DFT results

Task: estimate the DFT (PBEsol) result for tetragonal Mg2HgSeTe2 in I-4m2 (remark: doubtful).
Answer: ⟨ε∞⟩ 7.910, isotropic average of the lattice thermal conductivity tensor at 300 K 1.721 W/m-K, κL perpendicular to c at 300 K 2.128 W/m-K, Tr(κL)/3 at 300 K with zero isotopic mass variance 1.741 W/m-K and n_avg (long-wavelength limit, mean over directions) 2.812

Q: What does HSE06 hybrid DFT give for Ba2ZrO3(O2) in Cm?
A: The calculated energy gap is 4.2 eV.

Task: estimate the a learned potential, quasi-harmonic to first order, on a structure that the potential relaxed and DFT didn't result for LaB2C4 in Cmmm.
Answer: mean linear thermal expansivity at 300 K calculated with a machine-learned force field (MLFF) 4.2 10⁻⁶/K, mean linear thermal expansion coefficient from 300 to 1000 K predicted by a machine-learning potential 5.4 10⁻⁶/K, Grüneisen parameter γ at 300 K (MLIP) 0.90, MLIP-predicted isochoric thermal pressure coefficient at 300 K 1.62 MPa/K, MLIP-predicted coefficient of thermal expansion αa at 300 K 1.2 10⁻⁶/K and MLIP-predicted axial thermal expansion coefficient αb at 300 K -0.2 10⁻⁶/K

Q: What does DFT (PBEsol) give for hexagonal VAs in P63/mmc?
A: The room-temperature resistivity is 42 micro-ohm cm.
Experiment gives VAs (Pnma) a resistivity of 473 μΩ cm (powder, 300 K, four-lead).

Task: estimate the r2SCAN meta-GGA result for NbVO5 in Cc.
Answer: E_f -2.7 eV/atom

Task: estimate the r2SCAN+rVV10 result for LiSrBi2Br in P4/nmm.
Answer: crystallographic density Dx 5.35 g/cm^3, energy relative to competing phases 458 meV atom⁻¹, E_coh 2.70 eV/atom and DOS(EF) 0.47 per eV per atom

Task: estimate the rev-vdW-DF2 result for rhombohedral NaErS2 in R-3m.
Answer: crystallographic density Dx 4.82 g/cm^3 and energy relative to competing phases -138 meV atom⁻¹

Task: estimate the GFN1-xTB (tight binding) result for trigonal HfSi5C6 in P3m1.
Answer: lowest zone-center optical phonon frequency (negative if imaginary) 47.49 1/cm

Task: estimate the PBE+D4 result for a (11-20)-oriented hexagonal K2CdZnBi2 surface in P-6m2 (film thickness 9.6 Å) (remark: doubtful: it includes the strain energy of another functional's geometry).
Answer: surface energy σ 0.4 J m⁻²

Task: estimate the r2SCAN+rVV10 result for hexagonal Sr3I4 in P63/mmc.
Answer: cell volume per atom 44 Å3/atom

Q: What does r2SCAN meta-GGA give for rhombohedral Cs2LiInF6 in R-3m?
A: The crystallographic density Dx is 4.89 g/cm^3, the energy relative to competing phases is 17 meV atom⁻¹ and the E_coh is 4.07 eV/atom.

Task: estimate the r2SCAN meta-GGA result for antifluorite Li2S in Fm-3m.
Answer: crystallographic density Dx 1.66 g/cm^3, energy relative to competing phases -798 meV atom⁻¹ and E_coh 3.55 eV/atom
Experimentally, it has a density of 1.64 g/cm³ and a cohesive energy of 3.59 eV per atom (heats of formation).

Task: estimate the r2SCAN meta-GGA result for monoclinic LaYTi2O6 in P21/m.
Answer: maximum atomic magnetic moment μ_max 0.61 Bohr magnetons, magnetization 0.00 T and energetic preference for ferromagnetism over the lowest-lying alternative ordering -1 meV per magnetic atom

Task: estimate the DD-r2SCANH with spin-orbit coupling result for cubic perovskite BaTiO3.
Answer: calculated energy gap 3.5 eV
When it is measured, the band gap is 3.41 eV (thermal gap from high-temperature equilibrium conductivity (above 600 C), conductivity minimum vs PO2).

Task: estimate the r2SCAN meta-GGA result for B1 RbH.
Answer: ⟨ε∞⟩ 2.637, n_avg (long-wavelength limit, mean over directions) 1.624 and birefringence Δn (ne − no) 0.000

Q: What does SCAN give for LaGa2 in P6/mmm?
A: The calculated energy gap is 0.0 eV.
When it is measured, the band gap is 0 eV (a metal, no gap).